* strontium metaniobate (P-31m): HSE theoretical band gap 5.29 eV [expt.: SrNb2O6 (P21/c): band gap 4.18 eV (powder, UV-vis diffuse reflectance absorption edge)]
* K2Nb3Br9 (C2/m): HSE theoretical band gap 1.43 eV
* BiGaO3 (Pcca): HSE theoretical band gap 3.11 eV
* cubic aluminum arsenide, +2% biaxial (111) strain at constant perpendicular cell length: GW (G0W0@PBEsol) theoretical band gap 1.90 eV [expt.: unstrained AlAs (F-43m): band gap 2.16 eV]
* AgNaSe (Pca2_1): HSE theoretical band gap 1.44 eV
* AlGa2O6Sc (Pna2_1): HSE theoretical band gap 5.59 eV
* CO2Zr2 (P-3m1): r2SCAN+rVV10 theoretical band gap 1.05 eV
* rhombohedral aluminium carbide: WC theoretical band gap 1.26 eV [expt.: band gap 2.3 eV (single crystal, optical absorption)]
* CrVTeBr3 (C2/m): r2SCAN+U+rVV10 theoretical band gap 0.00 eV
* BiMn3Sb (P-6m2): r²SCAN theoretical band gap 0.00 eV
* AlAsSe3 (Cmc2_1): DD-RSH-CAM with spin-orbit coupling theoretical band gap 1.72 eV
* HfO6SrTe (P312): HSE theoretical band gap 4.70 eV
* Hf3Rh4 (R-3): r²SCAN theoretical band gap 0.00 eV
* nickeline (nickel arsenide) (P6_3/mmc), ε_biax = +2% in the (0001) plane: r²SCAN theoretical band gap 0.00 eV [expt.: unstrained NiAs (niccolite, P63/mmc): band gap 0 eV (metallic, no gap)]
* Mo3Ti (P2/m), lattice fixed to that of WMo3: GGA-PBEsol theoretical band gap 0.00 eV
* Hf2NZr (Cmmm): r²SCAN theoretical band gap 0.00 eV